Simulation summary

[r2SCAN] PbNbS2 (#194): bulk modulus B0 = 76 GPa
[r2SCAN+D3, Reuss's bound, as under hydrostatic pressure] triclinic CuWO4: bulk modulus B0 = 100 GPa [measured: bulk modulus = 139 GPa (triclinic cuproscheelite, high-pressure powder x-ray diffraction)]
[r2SCAN] Mg3PtCu2 (#164): bulk modulus B0 = 94 GPa
[MACE-MPA-0 (machine-learned potential)] Cr2MoFe6Si3 (#71): bulk modulus B0 = 231 GPa
[r2SCAN+rVV10] C7H8O2S (#2): bulk modulus B0 = 14 GPa
[r2SCAN+rVV10] Ni(N2H4)3(NO3)2 (#165): bulk modulus B0 = 43 GPa
[r2SCAN+U+rVV10] KCuO (#139): bulk modulus B0 = 38 GPa
[r2SCAN] LaNiIn6 (#123): bulk modulus B0 = 65 GPa